Simulation summary

compound & symmetry & system & method & remark & result & measured \\
\hline
Be$_2$CuGaSe$_4$ & No. 121 & at a temperature of 300 K & DFT (r2SCAN) & - & phonon frequency at which cumulative κ$_{lat}$ reaches 50% of the total 49 cm⁻¹; phonon frequency at which cumulative κ$_{lat}$ reaches 90% of the total 128 cm⁻¹ & - \\
HoN & No. 225 & - & DFT (PBE) & - & enthalpy of formation -1.72 eV atom⁻¹ & formation enthalpy -356 kJ/mol (rock salt) \\
C10H4N4S4 & P21/c & - & r²SCAN+D3(BJ) & - & V/N 12.8 Å³ per atom & volume 13.06 Å³/atom (291 K, diffraction) \\
Co$_7$Rh$_4$Ru$_3$ & No. 156 & manganese atom occupying a cobalt lattice site (Mn$_{Co}$) (site 1 of 7), with 14.3% manganese & DFT (r2SCAN) & - & average DOS within approximately ±0.4 eV of the Fermi level 1.050 states/eV per atom; spin polarisation in the vicinity of the Fermi level -5.41 %; total spin moment per cell 13.56 μ_B; largest atomic spin magnetic moment 3.093 μ_B & - \\
MgZnLa2Sn2 & Immm & - & r²SCAN+SOC & - & V/N 27.6 Å³ per atom & - \\
GaGeK & No. 187 & - & DFT (r2SCAN) & - & V/N 27.9 Å³ per atom & - \\
Ni$_3$P(110) (I$\bar{4}$) on TaRuSb(110) (F$\bar{4}$3m) & - & - & r²SCAN+rVV10 & - & shortest distance across the interface 2.39 angstrom; interfacial dipole energy 0.84 eV & - \\
V5Te2 & I4/mmm & - & rev-vdW-DF2 & - & V/N 17.3 Å³ per atom & - \\
CoO$_8$S$_2$Sr & No. 148 & - & r²SCAN+U & - & average Bader charge of Sr 1.73 e; average Bader charge of Co 1.53 e; average Bader charge of S 4.07 e; average Bader charge of O -1.42 e & - \\
amorphous TaAlO$_x$ (Ta:Al = 84:16) & - & - & r²SCAN with HSE06's shift & a learned potential made the glass & calculated E$_g$ (Tauc) 4.751 eV; RI at 633 nm 2.022 & - \\
KTe$_2$Tl & No. 140 & - & hybrid DFT (HSE06) & - & calculated widest band gap in the vicinity of the Fermi level 0.850 eV; calculated ε(lowest unoccupied) − ε(highest occupied) 0.850 eV & - \\
FeNiPdPt & No. 119 & - & r²SCAN + spin-orbit coupling & - & magnetization due to electron spin 1.06 T & - \\
Cr$_2$GeMnN & No. 25 & - & DFT (r2SCAN) & - & DOS at the Fermi level 0.42 per eV per atom & - \\
ordered GeS$_{0.5}$SeTe$_{0.5}$ & No. 156 & - & hybrid DFT (HSE06) & doubtful: it includes the strain energy of another functional's geometry & enthalpy of formation -0.04 eV atom⁻¹ & - \\
MgFe2Cr3O8 & Cm & - & hybrid DFT (HSE06) & - & calculated band gap 2.05 eV & - \\
SrNiAl4 & Cmcm & - & DFT (r2SCAN) & - & calculated band gap 0.00 eV & - \\
As$_2$GeMg & No. 122 & arsenic-site vacancy (V$_{As}$) & r²SCAN with HSE06 band edges & - & no-phonon line energy for electron trapping by the defect in charge state 0 0.95 eV; relaxation energy E$_{rel}$ (electron capture, initial charge 0) 0.17 eV; mean phonon energy E$_{ph}$ for capture of an electron by the 0 charge state 23 meV; HR factor S, lower limit (e⁻ capture, charge state 0) 7.6; classical activation energy for non-radiative electron capture by a centre of charge 0 0.87 eV; luminescence peak if a centre of charge 0 captures an electron radiatively 0.78 eV & - \\
ordered Ag$_3$Ta$_{0.5}$Nb$_{0.5}$S$_4$ & No. 115 & - & r²SCAN+rVV10 & - & enthalpy of formation -0.51 eV atom⁻¹ & - \\
Sr$_2$Ru$_3$O$_{10}$(100) (C2/m) on TiSi$_2$(001) (Cmcm) & - & - & r²SCAN+rVV10 & - & ideal work of separation 2.63 J/m^2; shortest distance across the interface 1.63 angstrom; contact potential difference -0.399 eV & - \\
SnGe & P63mc & - & BLYP & - & V/N 32.3 Å³ per atom & - \\
InSiSr$_2$ & No. 38 & - & PET-OMAD-S (machine-learned potential) & - & compression modulus 34 GPa & - \\
MgAu/AlGaN$_2$(0001) & - & - & DFT (r2SCAN) & - & interface energy per unit area 1.28 J/m^2 & - \\
BInNa$_2$S$_4$ & No. 82 & - & optPBE-vdW & - & calculated band gap 2.45 eV & - \\
Mo$_3$Nb$_4$W$_2$ & No. 164 & - & DFT (r2SCAN) & metallic, and in good metals electrons carry most of the heat & electronic thermal conductivity from the Wiedemann–Franz law at 300 K 140 W/(m·K); B/G 2.56; longitudinal wave velocity 5.63 km/s; shear wave velocity 2.85 km/s; Debye-averaged speed of sound 3.20 km/s; Θ$_D$ 373 K; minimum lattice thermal conductivity 0.97 W/(m·K) & - \\
F$_7$ScSn & No. 4 & - & DFT (r2SCAN) & - & hull distance 5 meV/atom; E$_{coh}$ per atom 4.87 eV atom⁻¹; mass per unit volume 4.15 g/cm^3; E$_{form}$ (SOC) -3.374 eV atom⁻¹ & - \\
Sr3Ca5Mn5Ti3O24 & P1 & - & r²SCAN+U & - & m$_e$* (DOS) 1.3 m0; electron effective density of states (Nc) at 300 K 3.6e+19 cm⁻³; splitting between the lowest CB and the next like-spin CB 0.01 eV; hole effective mass 4.4 m0; m$_h$* (DOS) 6.6 m0; effective DOS N$_v$ (T = 300 K) 4.2e+20 cm⁻³ & - \\
GaSm$_2$Te & No. 166 & - & DFT (r2SCAN) & - & enthalpy of formation -1.15 eV atom⁻¹ & - \\
stannite CdCu$_2$Se$_4$Sn & No. 121 & -1% [100] uniaxial strain & hybrid DFT (HSE06) & - & calculated direct band gap 0.636 eV & unstrained CdCu2Se4Sn (I-42m): band gap 0.96 eV \\
amorphous Zr–Cu (65 at.% Zr and 35 at.% Cu) & - & - & DFT (r2SCAN) & a learned potential made the glass; this method failed its lab check & κ$_{tot}$(300 K) 5.28 W/(m·K); electronic contribution to the thermal conductivity at 300 K 4.65 W/(m·K); phononic thermal conductivity k$_{ph}$ at 300 K 0.63 W/(m·K) & - \\
PdPtSb$_2$ & No. 164 & - & DFT (r2SCAN) & - & worst-axis resistivity scaling figure of merit ρ$_0$ × λ 12.0 ×10⁻¹⁶ Ω m² & - \\
S$_4$Se$_2$SnW$_2$ & - & 2D slab & DFT (LDA) & doubtful & ionization potential (IP) 5.78 eV & - \\
Ba$_4$CuIrZn$_2$ & No. 187 & - & r²SCAN+rVV10 & - & elastic constant C$_{11}$ 44.8 GPa; elastic constant C$_{12}$ 25.7 GPa; elastic constant C$_{13}$ 7.7 GPa; elastic constant C$_{33}$ 23.6 GPa; elastic constant C$_{44}$ 2.2 GPa & - \\